First-principles data

- TaTiNb5Pd [#71], under uniaxial strain of -2.4% in the [100] direction: r2SCAN unit-cell parameter a 6.323 Å, b lattice parameter 6.594 Å, unit-cell parameter c 6.622 Å, D_calc 9.621 g/cm^3, mean nearest-neighbour (NN) spacing 2.821 Å, min. Pd–1NN distance 2.821 Å
- V4CrMn [#123]: r2SCAN unit-cell parameter a 2.891 Å, unit-cell parameter c 8.845 Å, D_calc 6.980 g/cm^3, mean nearest-neighbour (NN) spacing 2.485 Å, shortest interatomic distance 2.479 Å
- elemental chromium [#229], Pt on a lattice site (Pt_{Cr}), sublattice concentration 1/32: PBEsol (remark: doubtful) unit-cell parameter a 2.832 Å, ⟨d_NN⟩ (dopant site, 8-fold coordination) 2.542 Å, per-atom volume change ΔV/V_0 1.865 %
- TaW2Nb [#71]: r2SCAN unit-cell parameter a 3.224 Å, b lattice parameter 4.579 Å, unit-cell parameter c 9.081 Å, D_calc 15.89 g/cm^3, mean nearest-neighbour (NN) spacing 2.780 Å, Nb–neighbour distance averaged over the 8 closest atoms 2.787 Å
- RuMo3 [#11]: r2SCAN unit-cell parameter a 5.433 Å, b lattice parameter 2.745 Å, unit-cell parameter c 8.237 Å, D_calc 10.52 g/cm^3, mean nearest-neighbour (NN) spacing 2.649 Å, β angle of the conventional unit cell 90.84 °
- CaAl2C2 [#164], at a pressure of 2 GPa: r2SCAN unit-cell parameter a 3.445 Å, unit-cell parameter c 6.220 Å, D_calc 3.066 g/cm^3, mean nearest-neighbour (NN) spacing 2.172 Å, min. C–1NN distance 2.045 Å, distance from carbon to the furthest atom in its first coordination sphere 2.150 Å
- CaAu8Al4 [#12], substitutional Ge impurity at the Al site (Ge_{Al}), sublattice concentration 1/8: r2SCAN unit-cell parameter a 10.69 Å, b lattice parameter 9.115 Å, unit-cell parameter c 5.580 Å, ⟨d_NN⟩ (dopant site, 10-fold coordination) 2.784 Å, per-atom volume change ΔV/V_0 0.705 %
- NiAs-type IrSn: r2SCAN unit-cell parameter a 3.997 Å, unit-cell parameter c 5.636 Å, D_calc 13.25 g/cm^3, mean nearest-neighbour (NN) spacing 2.704 Å, Sn–neighbour distance averaged over the 6 closest atoms 2.704 Å [measured: a = 3.988, c = 5.567 Å (NiAs type)]
- Ir2Co3Ag [P3m1]: PBEsol unit-cell parameter a 2.651 Å, unit-cell parameter c 12.75 Å, D_calc 14.32 g/cm^3, mean nearest-neighbour (NN) spacing 2.523 Å
- digallium trisulfide [#60]: HSE06 unit-cell parameter a 9.071 Å, b lattice parameter 6.128 Å, unit-cell parameter c 6.337 Å, D_calc 4.443 g/cm^3, mean nearest-neighbour (NN) spacing 2.389 Å [measured: Ga2S3 (hexagonal): density 3.7 g/cm³]
- Hg2SnGeAs4 [#82]: r2SCAN unit-cell parameter a 6.059 Å, unit-cell parameter c 11.74 Å, D_calc 6.875 g/cm^3, mean nearest-neighbour (NN) spacing 2.528 Å
- SrPbW2O8 [#82]: HSE06 unit-cell parameter a 5.481 Å, unit-cell parameter c 12.06 Å, D_calc 7.247 g/cm^3, mean nearest-neighbour (NN) spacing 1.923 Å
- BaRh2Sn [#166], under uniaxial strain of -1.5% in the [0001] direction: r2SCAN unit-cell parameter a 4.582 Å, unit-cell parameter c 16.52 Å, D_calc 7.657 g/cm^3, mean nearest-neighbour (NN) spacing 2.780 Å, min. Ba–1NN distance 3.111 Å, distance from barium to the furthest atom in its first coordination sphere 3.111 Å
- LaScNi2Ga2 [#12]: PBEsol unit-cell parameter a 7.370 Å, b lattice parameter 4.253 Å, unit-cell parameter c 6.812 Å, D_calc 6.855 g/cm^3, mean nearest-neighbour (NN) spacing 2.635 Å, Sc–neighbour distance averaged over the 12 closest atoms 2.788 Å
- calcium dioxide [#15], under biaxial strain of -4.5% in the (001) plane: r2SCAN unit-cell parameter a 6.782 Å, b lattice parameter 3.407 Å, unit-cell parameter c 6.837 Å, D_calc 3.412 g/cm^3, mean nearest-neighbour (NN) spacing 1.778 Å, min. Ca–1NN distance 2.355 Å [measured: unstrained CaO2 (I4/mmm): density 3.23 g/cm³]
- magnesium tetraboride [#62]: HSE06 unit-cell parameter a 5.427 Å, b lattice parameter 4.371 Å, unit-cell parameter c 7.431 Å [measured: a = 5.464, b = 4.428, c = 7.472 Å (diffraction, on the paper's own axes)]